Calculated properties

r²SCAN run on MgMnCu4Zn2 [#123], under biaxial strain of -3% in the (100) plane finished: lattice constant c = 5.895 angstrom, density = 7.603 g/cm³, mean nearest-neighbour distance = 2.491 angstrom, shortest Mn–X distance (X in the first shell) = 2.490 angstrom, longest center-to-vertex distance in the Mn coordination polyhedron = 2.557 angstrom
HSE06 run on SrPbSn2O6 [#121], under biaxial strain of +1.5% in the (100) plane finished: lattice constant c = 8.359 angstrom, density = 7.693 g/cm³, mean nearest-neighbour distance = 2.175 angstrom, shortest Sn–X distance (X in the first shell) = 2.050 angstrom, longest center-to-vertex distance in the Sn coordination polyhedron = 2.090 angstrom, strain perpendicular to the (100) plane = -1.225 %
r²SCAN run on KLiNb2S6 [#146], under biaxial strain of +3% in the (10-10) plane finished: lattice constant c = 23.93 angstrom, density = 2.590 g/cm³, mean nearest-neighbour distance = 2.454 angstrom, shortest K–X distance (X in the first shell) = 3.314 angstrom, longest center-to-vertex distance in the K coordination polyhedron = 3.376 angstrom, strain perpendicular to the (10-10) plane = -1.105 %
r²SCAN run on La2PdZnAs2O2 [#115], -0.8% axial strain in the [100] direction finished: lattice constant c = 8.977 angstrom, density = 6.984 g/cm³, mean nearest-neighbour distance = 2.457 angstrom, shortest As–X distance (X in the first shell) = 2.536 angstrom, longest center-to-vertex distance in the As coordination polyhedron = 2.543 angstrom
r²SCAN run on scheelite-type YVO4, under biaxial strain of -3% in the (100) plane finished: lattice constant c = 10.87 angstrom, density = 4.935 g/cm³, mean nearest-neighbour distance = 1.817 angstrom, shortest V–X distance (X in the first shell) = 1.707 angstrom, longest center-to-vertex distance in the V coordination polyhedron = 1.730 angstrom, strain perpendicular to the (100) plane = 3.006 % [measured: unstrained YVO4 (I41/a): a = 5.032, c = 11.233 Å (powder, synchrotron X-ray diffraction); unstrained YVO4 (I41/amd): density = 4.22 g/cm³ (298 K)]
r2SCAN+D3(BJ) run on TaW3Se8 [#187], -2% axial strain in the [11-20] direction finished: lattice constant c = 26.09 angstrom, density = 9.139 g/cm³, mean nearest-neighbour distance = 2.535 angstrom, shortest W–X distance (X in the first shell) = 2.527 angstrom, longest center-to-vertex distance in the W coordination polyhedron = 2.544 angstrom, average transverse strain = 0.380 %
GGA-PBEsol run on Sr2Rh4NiP3 [#115], under biaxial strain of +1% in the (100) plane finished: lattice constant c = 9.732 angstrom, density = 7.436 g/cm³, mean nearest-neighbour distance = 2.518 angstrom, shortest Rh–X distance (X in the first shell) = 2.337 angstrom, longest center-to-vertex distance in the Rh coordination polyhedron = 2.461 angstrom, strain perpendicular to the (100) plane = -1.148 %
r²SCAN run on AlInWO6 [#149], under biaxial strain of +1% in the (10-10) plane finished: lattice constant c = 4.407 angstrom, density = 7.318 g/cm³, mean nearest-neighbour distance = 1.952 angstrom, shortest O–X distance (X in the first shell) = 1.921 angstrom, longest center-to-vertex distance in the O coordination polyhedron = 2.153 angstrom, strain perpendicular to the (10-10) plane = -0.767 %
HSE06 run on β-cristobalite SiO2 [#122], +3% axial strain in the [100] direction finished: lattice constant c = 7.275 angstrom, density = 2.069 g/cm³, mean nearest-neighbour distance = 1.608 angstrom, shortest O–X distance (X in the first shell) = 1.607 angstrom, longest center-to-vertex distance in the O coordination polyhedron = 1.611 angstrom [measured: unstrained SiO2 (hexagonal quartz-like): density = 2.65 g/cm³; unstrained SiO2 (β-cristobalite, I-42d): a = 5.07, c = 7.17 Å]